Simulation summary

We ran HSE on Ag3 S4 Sb1 [I-42m] and found that its calculated E_g is 1.31 eV.
We ran HSE on the Pd-Pt-In compound Pd2Pt6In [Imm2] and found that its calculated E_g is 0.00 eV.
When B3 Ca3 O9 Sc1 [R-3] is calculated with r²SCAN, the calculated E_g is 5.04 eV.
We ran HSE on TlPbF3 (thallium lead fluoride) [R3m] and found that its calculated E_g is 4.39 eV.
When CdZnMnTe3 (cadmium zinc manganese telluride) [Imm2] is calculated with HSE, the calculated E_g is 2.18 eV.
We ran HSE on Lu2O2S [P-3m1] (on the lattice of Sc2O2S) and found that its calculated E_g is 4.43 eV. In experiments on unstrained Lu2O2S (P-3m1), the band gap is 4.48 eV (powder, diffuse reflectance).
When C8H4O8Pb2 [P-1] is calculated with HSE, the calculated E_g is 4.99 eV.
When Cd4SeF6 [R-3m] is calculated with r²SCAN, the calculated E_g is 0.69 eV.
When Cs3Ca2InCl9 (cesium calcium indium chloride) [P-3m1] is calculated with HSE, the calculated E_g is 1.06 eV.
When C14H16N2S6 [P-1] (at 4 GPa) is calculated with HISS, the calculated E_g is 1.69 eV.
We ran HSE on H1 Si3 [R-3m] and found that its calculated E_g is 1.45 eV.
When Sr2GdOsO6 [C2/m] is calculated with r²SCAN, the calculated E_g is 0.95 eV.